{"formula": "AlHfTi", "sg": "P6₃/mmc", "xc": "DFT-PBEsol", "calculated band gap Eg [eV]": 0.0}
{"formula": "AuNb₆V", "sg": "Cmmm", "xc": "DFT-r2SCAN", "V magnetic moment [μB]": 0.54}
{"formula": "NaLi4AuO4", "sg": "C2/m", "xc": "DFT-r2SCAN", "mean Bader basin volume V_Bader of Na [Å³]": 8.4, "mean Bader basin volume V_Bader of Li [Å³]": 3.0, "mean Bader basin volume V_Bader of Au [Å³]": 22.8, "mean Bader basin volume V_Bader of O [Å³]": 16.3}
{"formula": "Ga5Al2Sb7", "sg": "I-4m2", "xc": "PET-MAD-S 1.6+D3(BJ) (machine-learned potential)", "volume per atom [Å^3/atom]": 29}
{"formula": "CTa₂Zr", "sg": "Cmmm", "xc": "DFT-PBEsol", "N(E) within ~0.2 eV of EF [states/eV per atom]": 0.501, "Fermi velocity averaged over the Fermi surface [10⁵ m/s]": 3.849}
{"formula": "NiScSe₃Sr", "sg": "Cmcm", "xc": "DFT-r2SCAN", "nickel 3d occupation number per atom": 8.8, "Ni 3d-band center vs. EF (occupied states) [eV]": -1.94, "scandium 3d occupation number per atom": 1.7, "selenium 4p occupation number per atom": 5.0, "Se 4p-band center vs. EF (occupied states) [eV]": -3.63}
{"formula": "AuCu3-type YSn3", "sg": "Pm-3m", "xc": "DFT-r2SCAN", "remark": "metallic, and in good metals electrons carry most of the heat", "Wiedemann–Franz electronic thermal conductivity at 300 K [W m-1 K-1]": 27, "bulk/shear modulus ratio": 4.43, "speed of sound (longitudinal) [km s⁻¹]": 3.39, "shear-wave speed cs [km s⁻¹]": 1.41, "average elastic wave velocity vm [km s⁻¹]": 1.60, "characteristic Debye temperature Θ [K]": 161, "lower limit of lattice thermal conductivity [W m-1 K-1]": 0.39, "lab value": "Debye temperature = 210 K (calorimetric)"}
{"formula": "AuCaSe₃Y", "sg": "Cmcm", "xc": "DFT-r2SCAN", "E_hull [meV atom⁻¹]": 97, "cohesive energy (E_coh) [eV atom⁻¹]": 4.48, "density ρ [g/cm3]": 6.41, "ΔEf with SOC [eV atom⁻¹]": -1.614}
{"formula": "WNi4 on AlGaAs2(110)", "xc": "r2SCAN with HSE06 band edges", "remark": "this method failed its lab check", "electron injection barrier [eV]": 0.94, "hole injection barrier [eV]": 0.80}
{"formula": "CrRhIr6", "sg": "P4/mmm", "xc": "DFT-r2SCAN", "volume per atom [Å^3/atom]": 14}
{"formula": "GeLi₂S₄Sr", "sg": "I4̄2m", "case": "Sr_Li", "xc": "DD-RSH-CAM", "charge-state transition level (+/-) referenced to the VBM [eV]": 3.67, "charge-state transition level (+/-) under the CBM [eV]": 0.46}
{"formula": "BaF₄OV", "sg": "Fdd2", "xc": "r2SCAN+U", "root-mean-square displacement of oxygen atoms along a at 298 K [Å]": 0.110, "rms displacement of O along the b axis at 298 K [Å]": 0.127, "rms displacement of O along c at 298 K [Å]": 0.162, "root-mean-square displacement of fluorine atoms along a at 298 K [Å]": 0.132, "rms displacement of F along the b axis at 298 K [Å]": 0.126, "rms displacement of F along c at 298 K [Å]": 0.122}